First-principles data

r²SCAN gives orthorhombic MnLi2Br4 in Cmmm a magnetization M of 0.00 μ_B/atom.

HSE06 predicts that cubic ordered BaHf0.5Zr0.5O3 in Fm-3m has a calculated E_g^dir of 4.93 eV, a calculated density of 7.26 g/cm³ and a signed distance to the hull of all other phases (positive above) of 0 meV per atom.

PET-OMat-S (machine-learned potential) predicts that fluorite-type CoSi2 (under uniaxial strain of -3% in the [001] direction) has an average volume per atom of 12.7 Å³ per atom. In experiments on unstrained CoSi2 (Fm-3m), the volume is 12.87 Å³/atom (diffraction).

SCAN gives an isolated sheet of TiSe2 (bilayer, 0° twist, Se atop Ti) a density of states within about 0.2 eV of the Fermi energy of 0.231 states/eV per atom.

r²SCAN predicts that Ba2SrPd2 in R-3 has a formation energy from the elements of -0.52 eV per atom.

PBE gives cubic ordered LiIn0.5Al0.5 in F-43m an average volume per atom of 18.0 Å³ per atom.

PBE, for the best-conducting or the mean polarisation predicts that LuIrSi in Pnma (wavelength: 633, thickness: 10) has an energy of the lowest-lying plasmon mode for the most conducting or the mean polarization of 18.12 eV.

HSE06 predicts that tetragonal BiLu2O in P4/nmm has a magnetization M of 0.00 μ_B/atom.

HSE06 predicts that rhombohedral AgLiF2 in R-3m has a calculated E_gap of 3.39 eV.

r²SCAN gives Heusler GaHfNi2 a calculated density of 11.11 g/cm³, a cohesive energy of 5.18 eV per atom and a density of states at the Fermi energy of 0.68 per eV per atom.

PBEsol with the coupling to phonons predicts that hexagonal Pb2RuZr6 in P-62m has a linear specific heat coefficient of 53.44 mJ/(mol K²).

PET-OMAD-S (machine-learned potential) predicts that zincblende Sn0.5Ge0.5 (+1.5% isotropic strain within the (001) plane) has an average volume per atom of 28.9 Å³ per atom.

r²SCAN gives tetragonal PtNb3Hf4 in P4/mmm a calculated E_gap of 0.00 eV.

PBE predicts that monoclinic Ni5La2B4 in C2/m has a formation energy from the elements of -0.44 eV per atom.

r²SCAN gives rhombohedral Pb2O3 in R-3 a formation energy from the elements of -1.08 eV per atom. Experiment gives Pb2O3 (P21/c) a formation enthalpy of -491.7 kJ/mol (298 K).

PBEsol gives Li in Im-3m a unit cell dimension a of 3.434 Å, a calculated density of 0.569 g/cm³, a mean nearest-neighbour distance of 2.974 Å, a shortest Li nearest-neighbour distance of 2.974 Å and a longest Li–neighbour distance in the first coordination sphere of 2.974 Å. Experiment gives it a = 3.491 Å (bcc, 0 K) and a density of 0.534 g/cm³ (bc cubic, 293 K).